Values from experiment

| composition | volume of the conventional unit cell [Å³], measured |
|---|---|
| TmMg (Pm-3m, Z = 1, diffraction) | 52.48 |
| FeCr2O4 (spinel, Fd-3m, Z = 8) | 591.4 |